Simulation summary

La2Ni5C3 (space group P4/mbm), holes by r2SCAN+SOC (remark: The undoped crystal's own electrons and holes change the coefficient by 10 μV/K or more up to 10²¹ per cm³ at 300 K, up to 10²¹ at 600 K and up to 10²¹ at 900 K, and the second set's often at heavier doping and lower temperature too. Those values hang on the overlap, and on giving electrons and holes the same relaxation time. r2SCAN can close a real gap) -> Seebeck coefficient at 300 K and a carrier concentration of 1e+18 cm⁻³ 45 μV K⁻¹, Seebeck coefficient at 300 K and a carrier concentration of 1e+19 cm⁻³ 46 μV K⁻¹, Seebeck coefficient at 300 K and a carrier concentration of 1e+20 cm⁻³ 52 μV K⁻¹, Seebeck coefficient at 300 K and a carrier concentration of 1e+21 cm⁻³ 68 μV K⁻¹
TaNbCrRu (space group F-43m) by r2SCAN -> theoretical band gap with SOC 0.00 eV
hexagonal barium titanium selenide, (11-20) face, terminated by half a layer of Se, with BaTiSe beneath by r2SCAN+rVV10 -> surface energy σ 0.52 J/m^2
TiCo5Al4 (space group P4/mmm), +1% uniaxial strain along [110] by PBEsol -> atomic volume 11.7 Å³ per atom
spinel CuIn5S8 by r2SCAN -> energy offset between the first and second valence bands 0.00 eV
TiPtGe (space group P4/nmm), +0.75% biaxial strain in the (001) plane by HSE06 -> density of states within about 0.2 eV of the Fermi energy 0.214 states/eV per atom
La5As4S (space group Immm) by r2SCAN+rVV10 -> Drude plasma energy ħΩ_p 2.94 eV, rms band velocity at the Fermi level 6.36 ×10⁵ m/s, interconnect figure of merit ρλ 37.6 ×10⁻¹⁶ Ω m², minimum plasma frequency 2.77 eV, largest principal plasma frequency 3.07 eV, resistivity × MFP along the best axis 33.8 ×10⁻¹⁶ Ω m²
C32H20CrF10O4P2 (space group P-1) by r2SCAN+rVV10 -> mean Bader charge on chromium atoms 1.10 e, mean Bader charge on hydrogen atoms 0.07 e, mean Bader charge on carbon atoms 0.18 e, mean Bader charge on phosphorus atoms 1.65 e, mean Bader charge on oxygen atoms -1.21 e, mean Bader charge on fluorine atoms -0.67 e
Li5NBr2 (space group Immm) by r2SCAN -> closest Li–N contact distance 1.91 Å, closest Li–Br contact distance 2.67 Å
cesium hexachlorotechnetate(IV) (space group Fm-3m), along: 1 1 0 by r2SCAN -> ideal tensile strength 1.6 GPa, critical tensile strain εc at peak stress 28 %
tetragonal lead(II) titanate (space group P4mm), Fe interstitial defect (Fe_i) by DD-RSH-CAM (remark: further charges may be stable) -> emission FWHM at 300 K for electron capture in charge state +3 0.60 eV
C4H5GdN2O7S (space group P2_1/c) by r2SCAN+rVV10 -> O 2p electron count per atom (filled states) 4.8, centre of gravity of the occupied O 2p states with respect to the top of the valence band -3.67 eV, N 2p electron count per atom (filled states) 3.6, centre of gravity of the occupied N 2p states with respect to the top of the valence band -5.16 eV, H 1s electron count per atom (filled states) 0.5, centre of gravity of the occupied H 1s states with respect to the top of the valence band -7.36 eV
TiVO4 (space group C2/m) by r2SCAN+U -> energy above hull (E_hull) 5 meV atom⁻¹, crystal density 3.84 g/cc
lanthanum sesquioxide (space group R-3) by r2SCAN -> bulk elastic modulus 92 GPa [lab value: La2O3 (P-3m1): bulk modulus 102 GPa (powder, high-pressure X-ray diffraction)]
Hf4GaGe7 (space group I-4m2) by r2SCAN -> bulk elastic modulus 122 GPa
Mn2Pt4Cu3 (space group C2/m) by r2SCAN -> net spin moment 0.00 μB/atom
Mn3WO6 (space group R3), at 300 K by r2SCAN+U -> cubic anharmonicity of the forces at classical thermal amplitudes as a percentage of the harmonic term 17, percent of heat-carrying phonon scattering due to four-phonon processes 10, tunnelling contribution as a percentage of thermal conductivity 12
D03 TaW3, at 300 K by r2SCAN -> cubic anharmonicity of the forces at classical thermal amplitudes as a percentage of the harmonic term 7, percent of heat-carrying phonon scattering due to four-phonon processes 10, tunnelling contribution as a percentage of thermal conductivity 0.00
silver tetrafluoroaurate (space group C2/c) by r2SCAN+rVV10 -> K/G 3.50, compressional wave velocity 2.80 km s⁻¹, transverse elastic wave velocity vt 1.27 km s⁻¹, Debye velocity 1.44 km s⁻¹, Debye temperature 179 K, κ_min 0.52 W m-1 K-1
BiTaTe2 (space group P1) by r2SCAN+rVV10 -> Te 5s electron count per atom (filled states) 1.8, Te 5s-band center vs. EF (occupied states) -11.86 eV, Te 5p electron count per atom (filled states) 4.2, Te 5p-band center vs. EF (occupied states) -3.52 eV
Ba2Sc2Sn2O (space group I4/mmm) by LAK (remark: doubtful: so small a gap may close between the k-points) -> median optical transition energy E_med 1.171 eV
Co2PdTe4 (space group Fd-3m) by r2SCAN -> TCR at 300 K 0.36 % per K, electrical resistivity at 77 K 8.3 micro-ohm cm, resistivity of a 8 nm nanowire along the most favorable of the three axes at 300 K 89 micro-ohm cm, 300 K current-weighted mean free path of conduction electrons 8.7 nm, Drude lifetime τD at T = 300 K 14 fs, electronic thermal conductivity from the Wiedemann–Franz law at 300 K 15 W m-1 K-1
P4/mmm FePt(001) on R3m BaTiO3(11-20) by r2SCAN+rVV10 with HSE06 band edges (remark: this method failed a lab check: a barrier's change between two metals on one substrate) -> Schottky barrier Φn 0.343 eV, Schottky barrier Φp 3.32 eV
Nb4AuC2Se (space group P-6m2) by r2SCAN -> carbon electric field gradient (EFG) asymmetry parameter 0.00, selenium electric field gradient (Vzz) 10.2 ×10²¹ V/m², selenium electric field gradient (EFG) asymmetry parameter 0.00